{"formula": "zincospiroffite (Zn2Te3O8)", "case": "tellurium-site antimony (SbTe), frac. coords [0.14, 0.2, 0.05], Wyckoff symbol 8f", "xc": "r2SCAN with HSE06 band edges", "unpaired electrons (charge +1)": 0.00, "unpaired electrons (charge 0)": 1, "unpaired electrons (charge -1)": 0.00}
{"formula": "Hf5Co4Pt", "sg": "#123", "xc": "r2SCAN meta-GGA", "volume [Å³/atom]": 16.4}
{"formula": "B in place of Si at the interface of SiO2 on Si(111), graded model", "case": "1.95×10¹⁴ per cm²", "xc": "HSE06 hybrid DFT", "remark": "a nearly equal site gives another shift; an idealized interface; this method failed its lab check", "segregation energy (from the interior of Si) [eV]": -0.11}
{"formula": "Cu2VO3(PO4)", "sg": "#8", "xc": "r2SCAN meta-GGA", "volume [Å³/atom]": 12.0}
{"formula": "C4H9PO4S", "sg": "#7", "xc": "DFT-LDA", "hole mass (harmonic mean over directions) [m_e]": 1.682}
{"formula": "CdAl2S4", "sg": "#82", "case": "constrained to the CdAl2Se4 lattice", "xc": "DD-r2SCANH", "calculated band gap [eV]": 4.12, "expt.": "CdAl2S4 (I-4): optical gap = 3.94 eV (assuming a direct transition, at 85 K, from optical transmittance and reflectance, on a single crystal)"}
{"formula": "Cs2AuAs", "sg": "Cmcm", "case": "+0.75% biaxial strain in the (001) plane", "xc": "DFT (PBEsol)", "volume [Å³/atom]": 35.3}
{"formula": "Ti4TaGe3", "sg": "#140", "xc": "r2SCAN meta-GGA", "mean Bader basin volume (Ti) [Å³]": 11.6, "mean Bader basin volume (Ta) [Å³]": 17.1, "mean Bader basin volume (Ge) [Å³]": 21.8}
{"formula": "LaSiP3", "sg": "#14", "case": "free holes", "xc": "r2SCAN + SOC", "remark": "The undoped crystal's own electrons and holes change the coefficient by 10 μV/K or more up to 10¹⁸ per cm³ at 900 K, and the second set's often at heavier doping and lower temperature too. Those values hang on the gap, and on giving electrons and holes the same relaxation time. r2SCAN usually makes a gap too narrow. HSE06 gives these bands a gap of 1.27 eV", "Seebeck coefficient at 300 K (doping 1e+18 per cm³) [μV/K]": 621, "Seebeck coefficient at 300 K (doping 1e+19 per cm³) [μV/K]": 424, "Seebeck coefficient at 300 K (doping 1e+20 per cm³) [μV/K]": 233, "Seebeck coefficient at 300 K (doping 1e+21 per cm³) [μV/K]": 61}
{"formula": "CsK4CuO2Se", "sg": "#123", "case": "-0.75% [001] uniaxial strain", "xc": "PBEsol+D3", "energy relative to the unstrained cell [meV/atom]": 0.310, "uniaxial stress, positive in tension [GPa]": -0.452}
{"formula": "HoAl3(BO3)4", "sg": "R32", "case": "Mg on Al's site", "xc": "r2SCAN with HSE06 band edges", "remark": "further charges may be stable", "zero phonon line (electron capture at charge 0) [eV]": 5.78, "relaxation energy (electron capture at charge 0) [eV]": 1.42, "mean phonon energy (electron capture at charge 0) [meV]": 101, "lower bound on the Huang Rhys factor (electron capture at charge 0)": 14.1, "classical barrier to nonradiative capture (electron capture at charge 0) [eV]": 3.36, "emission peak if radiative (electron capture at charge 0) [eV]": 4.36}
{"formula": "orthorhombic SrZrO3", "sg": "#62", "xc": "MS2", "energy of formation [eV/atom]": -3.39, "expt.": "formation enthalpy = -1767.3 kJ/mol, or -3.6634 eV/atom (298 K)"}
{"formula": "Mn(SCN)2·4H2O", "sg": "P21/c", "xc": "r2SCAN+rVV10", "distance to the next valence band of its spin [eV]": 0.55}
{"formula": "In6GaBi2", "sg": "Amm2", "xc": "r2SCAN+rVV10", "interband ε2 (3 eV)": 11, "interband ε2 (5 eV)": 2.4}
{"formula": "Sr5(PO4)3F", "sg": "#176", "case": "F(1s) photoemission peak, reference: LiF, in space group 225", "xc": "r2SCAN meta-GGA", "binding energy shift [eV]": 0.79, "initial state part of the shift [eV]": 1.62, "screening part of the shift [eV]": -0.83}
{"formula": "NdSe(100) (Fm-3m)/Ag2BaS2(10-11) (P-3m1) interface", "xc": "r2SCAN+rVV10 with HSE06 band edges", "remark": "this method failed a lab check: a barrier's change between two metals on one substrate; 4f levels left out", "electron barrier [eV]": -0.22, "hole barrier [eV]": 2.21}
{"formula": "K3MnCrO8", "sg": "R3m", "case": "holes", "xc": "r2SCAN + SOC", "remark": "The undoped crystal's own electrons and holes change the coefficient by 10 μV/K or more up to 10¹⁹ per cm³ at 900 K, and the second set's often at heavier doping and lower temperature too. Those values hang on the gap, and on giving electrons and holes the same relaxation time. r2SCAN usually makes a gap too narrow. HSE06 gives these bands a gap of 2.05 eV", "Seebeck coefficient at 300 K (doping 1e+18 per cm³) [μV/K]": 666, "Seebeck coefficient at 300 K (doping 1e+19 per cm³) [μV/K]": 467, "Seebeck coefficient at 300 K (doping 1e+20 per cm³) [μV/K]": 272, "Seebeck coefficient at 300 K (doping 1e+21 per cm³) [μV/K]": 113}
{"formula": "FePd4", "sg": "#87", "xc": "r2SCAN meta-GGA", "energy of formation [eV/atom]": -0.12}
{"formula": "NaICl6", "sg": "#148", "xc": "DFT (PBEsol)", "remark": "doubtful", "lowest optical phonon at the zone centre (negative if imaginary) [cm⁻¹]": 66.03}
{"formula": "SiS2", "sg": "#14", "xc": "r2SCAN+rVV10", "electron mass (at 32° from the normal to the ab plane) [m_e]": 0.39, "electron mass (along b) [m_e]": 0.74, "electron mass (at 32° from a) [m_e]": 0.88}
{"formula": "SrHfGe2O6", "sg": "F-43m", "case": "on the lattice of SrHfPb2O6", "xc": "HSE06 hybrid DFT", "remark": "doubtful", "hole mass (harmonic mean over directions) [m_e]": 1.421}
{"formula": "Bi2GeTe4(0001) (R-3m) covered by V2AlC(0001) (P63/mmc)", "xc": "r2SCAN+rVV10", "remark": "this method failed a lab check: work of separation", "work of separation [J/m²]": 2.45}
{"formula": "Ba3Cu2Zn4", "sg": "#187", "xc": "r2SCAN meta-GGA", "absorption of a small sphere in water (400 to 700 nm) [μm²/μm³]": 34, "absorption of a small sphere in water (700 to 1350 nm) [μm²/μm³]": 5.5}
{"formula": "Dy9H11S8", "sg": "#166", "xc": "r2SCAN+rVV10", "remark": "4f moments left out", "net moment [μB/atom]": 0.00}
{"formula": "AgInSO5", "sg": "#15", "xc": "HSE06 hybrid DFT", "calculated band gap [eV]": 3.41}
{"formula": "Hg8SeTe7", "sg": "#111", "xc": "r2SCAN meta-GGA", "lowest optical phonon at the zone centre (negative if imaginary) [cm⁻¹]": 12.03}
{"formula": "Mg3CdTe4", "sg": "P-43m", "xc": "a model fitted to full electron-phonon transport (PBEsol, on bands fitted to HSE06's, with spin-orbit coupling)", "best power factor with holes, as a mean over directions, by a model fitted to full matrix elements [μW/(cm K²)]": 7.5}
{"formula": "Sr3TaAs3O", "sg": "#62", "case": "temperature: 300, mass of: Sr, mass: 137.3", "xc": "Boltzmann equation in r2SCAN+rVV10, with Sr's mass set to 137.3", "share of the lattice thermal conductivity that is tunnelling between modes at 300 K by the Boltzmann equation in r2SCAN, with one element's mass changed [%]": 4.49, "share of the heat-carrying phonons' scattering that is by four-phonon collisions at 300 K by the Boltzmann equation in r2SCAN, with one element's mass changed [%]": 5.1, "free path beyond which half of the heat is carried at 300 K by the Boltzmann equation in r2SCAN, with one element's mass changed [nm]": 34.1, "lattice thermal conductivity along a at 300 K by the Boltzmann equation in r2SCAN, with one element's mass changed [W/(m K)]": 3.67, "lattice thermal conductivity along b at 300 K by the Boltzmann equation in r2SCAN, with one element's mass changed [W/(m K)]": 3.40, "lattice thermal conductivity along c at 300 K by the Boltzmann equation in r2SCAN, with one element's mass changed [W/(m K)]": 2.09}
{"formula": "PbCu2O2", "sg": "#15", "xc": "HSEsol", "calculated least direct gap [eV]": 1.78, "expt.": "band gap = 1.7 eV (powder, optical measurement)"}
{"formula": "Ga4AlSb5", "sg": "I-4m2", "case": "(100) surface, 4.3 Å film", "xc": "DFT-LDA", "calculated band gap [eV]": 0.94, "expt.": "Al0.2Ga0.8Sb (alloy, F-43m): band gap = 0.94 eV (300 K, cast ingot, p-type 8.6e17 to 2.8e18 cm-3, optical)"}
{"formula": "Cs3NaNp2S6", "sg": "#12", "xc": "HSE06 hybrid DFT", "calculated least direct gap [eV]": 2.56}
{"formula": "Cu2Mg0.5Mn0.5SiSe4", "sg": "#31", "case": "random solid solution", "xc": "r2SCAN meta-GGA", "mean sizes of spin moments in atomic spheres (Mn) [μB]": 4.27}